Task: estimate the PBEsol result for T′-neodymium copper oxide (remark: 4f moments left out).
Answer: spin moment per Cu atom 0.00 μ_B
Measurements on it find an ordered moment of 0.4 μB (single crystal, for Cu, 78 K, neutron diffraction).